Calculated properties

[DFT-PBEsol] BaEuAg2Cu2Ge4 [C222]: density = 7.766 g/cm³, mean distance to the nearest neighbour = 2.688 Å, lattice constant a = 6.137 Å, lattice constant b = 10.43 Å, lattice constant c = 6.167 Å, mean distance from the Ba site to its 16 nearest neighbours = 3.369 Å
[DFT-r2SCAN] Nb3B4 [Immm]: density = 7.303 g/cm³, mean distance to the nearest neighbour = 2.071 Å, lattice constant a = 3.145 Å, lattice constant b = 3.303 Å, lattice constant c = 14.09 Å, mean distance from the Nb site to its first shell of neighbours = 2.439 Å; vs expt.: density 7.3 g/cm³, a = 3.137, b = 3.305, c = 14.82 Å (diffraction, on the paper's own axes)
[r²SCAN+U+rVV10] YBiCoO6 [P-1]: density = 6.27 g/cm³, energy above competing phases = 107 meV/atom
[r²SCAN+rVV10] Zr2Te5 [P63/mmc]: density = 5.94 g/cm³, energy above competing phases = 203 meV/atom, cohesive energy = 4.22 eV/atom, states at Fermi level = 0.69 per eV per atom